DFT results

According to r2SCAN+rVV10, MgY₃Ca₃Se₈ (R3̄m) has a zz component of the Mg electric-field-gradient tensor in its principal axis system of -0.04 ×10²¹ V/m².
In the lab, unstrained PdSe2 (Pbca) shows a volume of 21.20 Å³/atom (diffraction). According to optB86b-vdW, palladium diselenide (Pa3̄) ((001) biaxial strain, ε = +0.75%) has a mean atomic volume of 20.2 Å³ per atom.
According to r2SCAN with spin–orbit coupling, NaRbBr₂ (R3̄m) has a valence-band spin splitting Δv of 0.00 meV, a valence-band spin-splitting strength αv of 0.00 eV Å, a magnitude of the conduction-band spin splitting of 0.00 meV and a spin-splitting strength α in the conduction band of 0.00 eV Å.
At the r2SCAN+rVV10 level, the (100) surface of CsOH·3H₂O (P2₁/c) (a half-occupied layer of H termination above a half-occupied layer of O, a half-occupied layer of H and 2 H, from the bulk band edges) shows a surface ionization potential of 6.79 eV.